First-principles data

zinc-blende GaN (F-43m), +1.5% uniaxial strain along [111] by GFN1-xTB (tight binding) -> volume 13.0 Å³ per atom; vs lab value: unstrained GaN (P63mc): volume = 11.52 Å³/atom (diffraction)
intermetallic WCrCo (Imma, #74) by r²SCAN -> volume 12.2 Å³ per atom